Laboratory data

composition & method & cell volume \\
\hline
CuHg2S2I (Cmc21, 24 atoms per cell) & experiment & 632.3 Å³, or 26.35 Å³ per atom \\
NaYbS2 (α-NaFeO2 type, R-3m, hexagonal axes, 12 atoms per cell, X-ray diffraction) & experiment & 262.5 Å³, or 21.88 Å³ per atom \\
SrMoO4 (tetragonal, I41/a, Z = 4) & experiment & 349.7 Å³, or 14.57 Å³ per atom \\
DyAl3 (Ni3Ti type, P63/mmc, 16 atoms per cell) & experiment & 306.9 Å³, or 19.18 Å³ per atom \\
Fe3BO5 (Pbam, 36 atoms per cell, diffraction) & experiment & 365.2 Å³, or 10.14 Å³ per atom \\
NiP3 (NiP3 type, Im-3, 32 atoms per cell, XRD) & experiment & 478.6 Å³, or 14.96 Å³ per atom \\
BeF2 (quartz type, P3121, Z = 3, 473 K) & experiment & 102.1 Å³, or 11.34 Å³ per atom \\
SrCd4Pt2 (P42/mnm, 14 atoms per cell, 293 K, diffraction) & experiment & 303.9 Å³, or 21.71 Å³ per atom \\
NaGa3Te5 (R32, hexagonal axes, 108 atoms per cell, diffraction) & experiment & 3270 Å³, or 30.28 Å³ per atom \\
PrMn2O5 (Pbam, Z = 4, diffraction) & experiment & 372.6 Å³, or 11.64 Å³ per atom \\
GaN (3C, F-43m, Z = 4, 298 K) & experiment & 92.35 Å³, or 11.54 Å³ per atom \\
ReO3 (cubic ReO3 type, Pm-3m, Z = 1, approximate value) & experiment & 52.73 Å³, or 13.18 Å³ per atom \\
AmCl3 (hexagonal, P63/m, 8 atoms per cell) & experiment & 198.9 Å³, or 24.86 Å³ per atom \\
CoPH6C2NO4 (P-1, 60 atoms per cell, 293 K, diffraction) & experiment & 543.9 Å³, or 9.06 Å³ per atom \\
Cs2PuCl6 (J1_13 type, P-3m1, 9 atoms per cell) & experiment & 289.5 Å³, or 32.17 Å³ per atom \\
H11PbC6N2Cl3 (P212121, 92 atoms per cell, 293 K, diffraction) & experiment & 1108 Å³, or 12.05 Å³ per atom \\